Computed values

CrFeP4 in P2/m, #10
functional: DFT-r2SCAN
heat of formation: -0.38 eV per atom

Zr3TcOs2 in Cmcm
functional: DFT-r2SCAN
calculated energy band gap: 0.00 eV

AlBN2 in P-4m2, #115, sheared by +4.5% between the [001] and [100] axes
functional: GW (G0W0@PBE)
calculated energy band gap: 3.95 eV

aktashite (As4Cu6Hg3S12)
functional: DFT-HSE06
magnetic moment: 0.00 μ_B/atom

AgCd in Pm-3m, #221, uniaxially strained by -1.2% along [111]
functional: PET-OMAD-S (machine-learned potential)
V/N: 18.0 Å³/atom
lab value: unstrained AgCd (Pm-3m): volume 18.46 Å³/atom (diffraction)

K2Tl3I7 in P2/m
functional: r²SCAN+rVV10
mass density: 4.94 g/cm^3
formation energy with respect to competing phases: 26 meV/atom
E_coh per atom: 2.50 eV per atom

B1 scandium mononitride, at 3 gigapascals
functional: PET-OMAD-S (machine-learned potential)
G_VRH: 170.6 GPa
VRH-averaged elastic modulus E: 400.2 GPa
c11: 436.8 GPa
c12: 87.12 GPa
c44: 167.9 GPa
Poisson's ratio (Voigt–Reuss–Hill average): 0.173

Ba2CrNbO6 in R3m, #160
functional: DFT-r2SCAN
heat of formation: -3.02 eV per atom

Cl6Ga2Pd in Fm-3m, #225
functional: r²SCAN+rVV10
mass density: 3.58 g/cm^3
formation energy with respect to competing phases: 504 meV/atom
E_coh per atom: 2.75 eV per atom

As3Ga2In in I-4m2, #119
functional: DFT-PBEsol
calculated E_LUMO − E_HOMO: 0.000 eV

titania in P6222, #180
functional: DFT-PBE
one-third of the trace of the high-frequency dielectric tensor: 3.657
directionally averaged long-wavelength refractive index: 1.912
ne − no: 0.036
lab value: TiO2 (anatase, I41/amd): refractive index 2.52 (powder, pigment); TiO2 (phase not stated): size of the birefringence 0.287 (single crystal); TiO2 (rutile, P42/mnm): electronic permittivity 7.3 (square of refractive index)

hcp yttrium
functional: PET-OMat-S (machine-learned potential)
remark: without LO-TO splitting
ω_max(Γ): 141 cm^-1

FeReW in P3m1, #156
functional: DFT-r2SCAN
largest site-resolved magnetic moment: 2.91 Bohr magnetons
net magnetization: 0.79 T
absolute DOS spin polarization at EF: 21 %
E(lowest non-FM order) − E(FM): 110 meV per magnetic atom

BaMgSe2 in R-3m, #166
functional: r²SCANh
magnetic moment: 0.00 μ_B/atom

AsHgZn in F-43m, #216
functional: AM05
heat of formation: 0.22 eV per atom

ordered Sc0.5In0.5N in R3m, #160
functional: DFT-PBE
heat of formation: -0.75 eV per atom